{"compound": "C₈H₁₆N₂O₈S₂", "space_group": "P-1", "method": "r2SCAN+rVV10", "calculated direct gap Eg,dir [eV]": 3.699}
{"compound": "C₁₀H₆O₆", "space_group": "C2/c", "method": "r2SCAN+D3(BJ)", "remark": "doubtful: two programs disagree under rVV10", "b lattice parameter [Å]": 6.675, "shortest H–neighbor distance in the first coordination shell [Å]": 1.010, "expt.": "a = 13.226, b = 6.747, c = 10.358 Å (296 K, X-ray diffraction, on the paper's own axes)"}
{"compound": "Gd₃CoAlS₇", "space_group": "P6₃", "method": "r²SCAN", "shear modulus of elasticity [GPa]": 35.9, "elastic modulus [GPa]": 91.1, "Poisson ratio (ν)": 0.27, "ρ_calc [g/cm³]": 5.20, "modulus of hydrostatic compression [GPa]": 65.1, "Ranganathan–Ostoja-Starzewski anisotropy index": 0.07}
{"compound": "KNaBi₂Cl₈", "space_group": "P2/m", "method": "r2SCAN+rVV10 shifted to the HSE06 gap", "RI at 589 nm (vibration direction 35° from a)": 1.90, "b-axis refractive index at 589 nm": 2.01, "589 nm refractive index for polarization 39° off the c-axis": 2.02}
{"compound": "CePaS3", "space_group": "Pnma", "method": "r²SCAN", "mean atomic volume [Å³/atom]": 23.4}
{"compound": "manganese tetraborate", "space_group": "Pmn2₁", "system": "double counting: following, bands: pbesol, kelvin: 600", "method": "PBEsol+DMFT at 600 K, paramagnetic", "DMFT band gap in the paramagnetic phase [eV]": 6.3, "largest long-time local moment (z component, paramagnetic DMFT) [μ_B]": 4.91, "maximum instantaneous local moment along a single axis (DMFT) [μ_B]": 4.91}
{"compound": "CASN", "space_group": "Cc", "system": "on the r2SCAN structure", "method": "QSGW", "calculated Eg (direct) [eV]": 6.56, "expt.": "CaAlSiN3 (orthorhombic, Cmc21): band gap = 4.91 eV"}
{"compound": "GaAsHBr", "space_group": "P3m1", "method": "r2SCAN with independent particles and HSE06's gap, at long wavelengths", "long-wavelength birefringence in the independent-particle approximation": 0.281, "static refractive index in the independent-particle approximation": 2.36}
{"compound": "silver tetrachloroaurate", "space_group": "C2/c", "system": "+1% biaxial strain in the (001) plane", "method": "HSE06+D3(BJ)", "mean atomic volume [Å³/atom]": 24.2, "expt.": "unstrained AgAuCl4 (C2/c): volume = 24.88 Å³/atom (diffraction)"}
{"compound": "Sr6Ge", "space_group": "P-31m", "method": "r²SCAN", "ΔEf [eV per atom]": -0.17}
{"compound": "CdUO4", "space_group": "Cmmm", "system": "at 300 K", "method": "r²SCAN", "grain-interior phonon thermal conductivity parallel to a at 100 nm grain size [W/(m K)]": 5.9, "lattice thermal conductivity along the b axis within a single 100 nm grain [W/(m K)]": 4.2, "intragrain lattice thermal conductivity along c for a grain size of 100 nm [W/(m K)]": 9.2}
{"compound": "Tl₂Ba₄Cu₂HgO₁₀", "space_group": "I4/mmm", "method": "r²SCAN", "shear modulus of elasticity [GPa]": 30.6, "elastic modulus [GPa]": 81.1, "Poisson ratio (ν)": 0.32, "ρ_calc [g/cm³]": 7.47, "modulus of hydrostatic compression [GPa]": 76.1, "Ranganathan–Ostoja-Starzewski anisotropy index": 0.92}
{"compound": "Y₄Ag₃Al", "space_group": "Pmm2", "method": "r²SCAN", "saturation magnetic polarisation Js [T]": 0.031, "P(EF) [%]": 0.0}
{"compound": "NaRa₄CuO₄(CO₃)₂", "space_group": "I-42m", "method": "r²SCAN", "electron effective mass [m_0]": 1.40}
{"compound": "AgCu₂TaS₄", "space_group": "P-42m", "method": "r²SCAN", "absolute value of eQV_zz/h at the sulfur nucleus [MHz]": 6.55, "highest ν_NQR(S) [MHz]": 3.29}
{"compound": "Pt₂ZnGa", "space_group": "P4/mmm", "method": "r²SCAN", "unscreened Drude ħω_p [eV]": 7.47, "lowest of the three principal unscreened plasma energies [eV]": 6.16, "lowest bulk plasmon energy [eV]": 16.14, "Q_LSP (−ε′/ε″) at 633 nm": 0.26, "solar absorptivity of the opaque material [%]": 37, "light transmittance τv of a 10 nm layer [%]": 39}
{"compound": "Ag₃SbCl₂F₆", "space_group": "C2/m", "method": "r²SCAN", "effective mass of holes at an angle of 26° to [101] [m_0]": 1.4, "mh* (∥ b) [m_0]": 1.9, "effective mass of holes at an angle of 25° to [10−1] [m_0]": 3.1}
{"compound": "Sr8Bi4H2O", "space_group": "I4/mmm", "method": "r2SCAN+rVV10", "6s orbital population per Bi atom (occupied states)": 1.8, "occupied Bi 6s band center relative to the valence band maximum [eV]": -9.73, "6p orbital population per Bi atom (occupied states)": 4.9, "occupied Bi 6p band center relative to the valence band maximum [eV]": -1.16, "2p orbital population per O atom (occupied states)": 5.4, "occupied O 2p band center relative to the valence band maximum [eV]": -3.20}
{"compound": "La3Mg7Ge4", "space_group": "C2/m", "method": "r²SCAN", "bulk modulus [GPa]": 57}
{"compound": "Fr₂NaSbBr₆", "space_group": "Fm-3m", "method": "r2SCAN+rVV10", "Vzz(Fr) [×10²¹ V/m²]": 0.00, "Vzz(Na) [×10²¹ V/m²]": 0.00, "Vzz(Sb) [×10²¹ V/m²]": 0.00, "Vzz(Br) [×10²¹ V/m²]": 23.9, "asymmetry parameter η of the Br EFG tensor": 0.00, "absolute value of eQV_zz/h at the bromine nucleus [MHz]": 178}
{"compound": "Hf2W2C3", "space_group": "C2/m", "method": "r²SCAN", "single-crystal elastic constant C46 [GPa]": -17.9}
{"compound": "NbNi₉Sn₂", "space_group": "P4/mmm", "method": "r²SCAN", "450 nm reflectance [%]": 56, "550 nm reflectance [%]": 59, "633 nm reflectance [%]": 63, "650 nm reflectance [%]": 64}
{"compound": "monoclinic WO3", "space_group": "P21/c", "method": "r²SCAN", "vibrational free energy at 50 K [meV per atom]": 75, "vibrational free energy at 100 K [meV per atom]": 73, "vibrational free energy at 200 K [meV per atom]": 64, "vibrational free energy at 298 K [meV per atom]": 48, "vibrational free energy at 600 K [meV per atom]": -36, "vibrational free energy at 1000 K [meV per atom]": -201}
{"compound": "Pt₂B(0001) on AlSb(111)B", "method": "r2SCAN+rVV10", "remark": "this method failed a lab check: work of separation", "W_sep [J/m2]": 2.66}
{"compound": "Ti₃Cu₄Si₄", "space_group": "Immm", "method": "HSE", "calculated electronic band gap [eV]": 0.00}
{"compound": "MgPd₂Al₅", "space_group": "Immm", "method": "r²SCAN", "shear modulus of elasticity [GPa]": 20.1, "elastic modulus [GPa]": 56.2, "Poisson ratio (ν)": 0.40, "ρ_calc [g/cm³]": 4.52, "modulus of hydrostatic compression [GPa]": 85.7, "Ranganathan–Ostoja-Starzewski anisotropy index": 39}
{"compound": "L12 PdCu₃", "method": "r²SCAN", "ΔEf [eV per atom]": -0.10}
{"compound": "C18H3BF12", "space_group": "Aea2", "method": "r2SCAN+rVV10", "formation energy relative to the convex hull [meV per atom]": 436, "cohesive energy per atom [eV per atom]": 5.45, "ρ_calc [g/cm³]": 1.99}
{"compound": "Cd3ZnO4", "space_group": "Pmn21", "method": "r²SCAN", "vibrational free energy at 50 K [meV per atom]": 49, "vibrational free energy at 100 K [meV per atom]": 46, "vibrational free energy at 200 K [meV per atom]": 30, "vibrational free energy at 298 K [meV per atom]": 6, "vibrational free energy at 600 K [meV per atom]": -107, "vibrational free energy at 1000 K [meV per atom]": -314}
{"compound": "Sr₂PaScAs₄", "space_group": "P2/m", "method": "r2SCAN+rVV10", "nearest-neighbour bond length d(Pa–As) [Å]": 2.81, "nearest-neighbour bond length d(Sc–As) [Å]": 2.81, "nearest-neighbour bond length d(Sr–As) [Å]": 3.13}
{"compound": "HgCdS₂", "space_group": "Pna2₁", "system": "at 300 K", "method": "r2SCAN+rVV10", "size of cubic forces relative to harmonic forces in per cent for classical thermal motion": 26, "% of heat-carrying phonon scattering from 4ph processes": 33, "wave-like tunneling share of κL in percent": 21}
{"compound": "Cs₆CaCl₈", "space_group": "R-3", "method": "r2SCAN+rVV10", "Vzz(Cs) [×10²¹ V/m²]": 3.53, "asymmetry parameter η of the Cs EFG tensor": 0.41, "absolute value of eQV_zz/h at the cesium nucleus [MHz]": 0.293, "highest ν_NQR(Cs) [MHz]": 0.062, "Vzz(Ca) [×10²¹ V/m²]": 0.29, "asymmetry parameter η of the Ca EFG tensor": 0.00}